Simulation summary

DD-r2SCANH with spin-orbit coupling predicts that CuBeP (space group F-43m) has a calculated band gap of 1.21 eV.
HSE predicts that rhombohedral AgF3 (silver fluoride) (space group R-3c, No. 167) has a calculated band gap of 2.16 eV.
GGA-PBE gives tetragonal Ta8GeTe2 (space group I4/mmm, No. 139) a calculated band gap of 0.00 eV.
r2SCAN+rVV10 predicts that monoclinic FeNiP4 (iron nickel phosphide) (space group P21/c, No. 14) (no spin) has a calculated band gap of 0.00 eV.
HSE06@PBE gives tetragonal SrC2 (space group I4/mmm, No. 139) a calculated band gap of 2.92 eV.
revTPSS gives In2PN (space group P-4m2) a calculated band gap of 0.00 eV.
HSE gives orthorhombic CsNaF2 (cesium sodium fluoride) (space group Cmcm, No. 63) a calculated band gap of 7.69 eV.
HSE06@PBE predicts that cubic K2TaNbO6 (potassium tantalum niobium oxide) (space group Fm-3m, No. 225) (1 + 1 superlattice) has a calculated band gap of 3.60 eV. When KTa0.5Nb0.5O3 (alloy) is measured, the band gap is 3.6 eV.
vdW-DF-C09 predicts that strontiofluorite (SrF2) has a calculated band gap of 6.83 eV.
PBE+D3(BJ) predicts that hexagonal ZnIn2SnO6 (zinc indium tin oxide) (space group P-6m2, No. 187) has a calculated band gap of 0.00 eV.
HSE gives tetragonal CsScMgSb2 (cesium scandium magnesium antimonide) (space group I-4m2, No. 119) a calculated band gap of 1.55 eV.
DFT-LDA predicts that cubic Tl2NaRhF6 (thallium sodium rhodium fluoride) (space group Fm-3m, No. 225) has a calculated band gap of 1.53 eV.
HSE predicts that rhombohedral Sr2AsI (space group R-3m, No. 166) has a calculated band gap of 2.10 eV.
PBE0 predicts that cubic BAs (space group F-43m, No. 216) (at 8 GPa) has a calculated band gap of 2.50 eV. As measured, BAs (cubic, F-43m) at ambient pressure has a band gap of 1.81 eV.
vdW-DF3-opt2 predicts that tetragonal Ta5Se2 (tantalum selenide) (space group I4/mmm, No. 139) has a calculated band gap of 0.00 eV.
HSE gives hexagonal TbYCl6 (terbium yttrium chloride) (space group P-6, No. 174) (remark: 4f levels left out) a calculated band gap of 5.36 eV.
HSE gives β-tridymite-type BeF2 a calculated band gap of 9.92 eV.
HSE gives NaB3P (space group P-3m1) a calculated band gap of 3.33 eV.
HSE predicts that trigonal Ba2GaSn3H (barium gallium tin hydride) (space group P3m1, No. 156) has a calculated band gap of 0.20 eV.
HSE predicts that orthorhombic AlOCl (space group Pca21, No. 29) has a calculated band gap of 5.63 eV.
DFT-LDA gives beta-Sn (+2% biaxial strain in the (001) plane) a calculated band gap of 0.00 eV. In the lab, unstrained Sn (I41/amd) shows a band gap of 0 eV (a metal, no gap).
HSE predicts that trigonal Sr2ZnO2I2 (space group P-3m1, No. 164) has a calculated band gap of 1.57 eV.
HSE predicts that tetragonal NaLi2BN2 (space group I4/mmm, No. 139) has a calculated band gap of 3.42 eV.
HSE predicts that CdCl2-type NiO2 has a calculated band gap of 2.56 eV.